Q: What does r²SCAN+rVV10 give for rhombohedral platinum telluride PtTe (R-3m) (remark: without LO-TO splitting)?
A: The highest Γ-point phonon frequency is 178 1/cm.
Measurements on PtTe (R-3m) find a highest zone-centre phonon of 185.1 cm⁻¹ (film, Raman).

Q: What does DFT-r2SCAN give for orthorhombic magnesium sesquicarbide (Mg2C3) (Pnnm) (remark: without LO-TO splitting)?
A: The highest Γ-point phonon frequency is 1753 1/cm.